DFT results

## hexagonal Ti2S (titanium sulfide) (No. 194)
DFT-HSE06 results
remark: without LO-TO splitting
highest Γ-point phonon frequency: 372 cm^-1

## tetragonal V3Cu2 intermetallic (No. 139), pressure: 3 GPa
DFT-HSE06 results
remark: without LO-TO splitting
highest Γ-point phonon frequency: 328 cm^-1

## rhombohedral Al7P2As3Bi2 (No. 160)
DFT-PBEsol results
remark: without LO-TO splitting
highest Γ-point phonon frequency: 425 cm^-1

## orthorhombic Rb2CoO3 (rubidium cobalt oxide) (No. 64)
r2SCAN+U results
remark: without LO-TO splitting
highest Γ-point phonon frequency: 743 cm^-1

## rhombohedral Y6BiO12 (yttrium bismuth oxide) (No. 148)
DFT-PBEsol results
remark: without LO-TO splitting
highest Γ-point phonon frequency: 613 cm^-1

## trigonal CoAg3C6P6 (No. 162)
DFT (LDA) results
remark: doubtful: it relaxed to a cell whose proportions differ from the given one's by over 8%; without LO-TO splitting
highest Γ-point phonon frequency: 1315 cm^-1

## tetragonal TiVGe (titanium vanadium germanide) (No. 139)
SevenNet-0 (machine-learned potential) results
remark: without LO-TO splitting
highest Γ-point phonon frequency: 238 cm^-1

## Zn5S2Se2Te (I-4m2)
Stillinger-Weber (force field) results
remark: without LO-TO splitting
highest Γ-point phonon frequency: 443 cm^-1

## hexagonal CuS
AM05 results
remark: without LO-TO splitting
highest Γ-point phonon frequency: 452 cm^-1
lab value: CuS (hexagonal, P63/mmc): highest zone-centre phonon 474 cm⁻¹ (film, Raman spectroscopy)

## tetragonal RhCo3Al4 intermetallic (No. 123)
DFT-PBEsol results
remark: without LO-TO splitting
highest Γ-point phonon frequency: 418 cm^-1

## monoclinic CsVBr6 (cesium vanadium bromide) (No. 12)
DFT-r2SCAN results
remark: without LO-TO splitting
highest Γ-point phonon frequency: 228 cm^-1

## monoclinic Zr3TiMo2N6 (zirconium titanium molybdenum nitride) (No. 12)
DFT-PBEsol results
remark: without LO-TO splitting
highest Γ-point phonon frequency: 587 cm^-1